{"formula": "TiTaGe", "sg": "I4/mmm", "xc": "DFT-HSE06", "E_f [eV atom⁻¹]": -0.54}
{"formula": "FeAl5", "sg": "I4/mcm", "xc": "DFT-r2SCAN", "volume per atom [A^3/atom]": 15.7}
{"formula": "RbCuTiSe2S", "sg": "Cmcm", "xc": "DFT-r2SCAN", "mean Bader charge on rubidium atoms [e]": 0.82, "mean Bader charge on copper atoms [e]": 0.44, "mean Bader charge on titanium atoms [e]": 1.77, "mean Bader charge on selenium atoms [e]": -0.98, "mean Bader charge on sulfur atoms [e]": -1.06}
{"formula": "Pb5Bi2Te8", "sg": "P-3m1", "xc": "r²SCAN+rVV10", "mean Bader charge on lead atoms [e]": 0.75, "mean Bader charge on bismuth atoms [e]": 0.78, "mean Bader charge on tellurium atoms [e]": -0.67}
{"formula": "Ba2PdAu3Ga4", "sg": "P-4m2", "xc": "PET-OMat-S (machine-learned potential)", "volume per atom [A^3/atom]": 23.2}
{"formula": "NbWB2", "sg": "Pmc21", "xc": "DFT-r2SCAN", "worst-axis resistivity scaling figure of merit ρ_0 × λ [×10⁻¹⁶ Ω m²]": 11.2}
{"formula": "Sr2NiNbO6", "sg": "I4/m", "xc": "r²SCAN+U", "crystallographic density D_x [g/cm³]": 5.82}
{"formula": "Sr2MgIn3", "sg": "Cm", "xc": "DFT-r2SCAN", "Im ε_inter at ħω = 3 eV": 12, "Im ε_inter at ħω = 5 eV": 3.5}
{"formula": "α-beryllium sulfate", "lab value": "volume = 11.59 Å³/atom (diffraction)", "xc": "r²SCANh", "volume per atom [A^3/atom]": 11.6}
{"formula": "BaPdGeSi2", "sg": "I4mm", "xc": "DFT-r2SCAN", "density of states at the Fermi level [per eV per atom]": 0.33}
{"formula": "KNiRhBr6", "sg": "P312", "xc": "r²SCAN+U+rVV10", "magnetic moment [μ_B/atom]": 0.22}
{"formula": "Ba4Pt4ZnCd3", "sg": "Imm2", "xc": "PET-MAD-S 1.6 (machine-learned potential)", "E_f [eV atom⁻¹]": -0.69}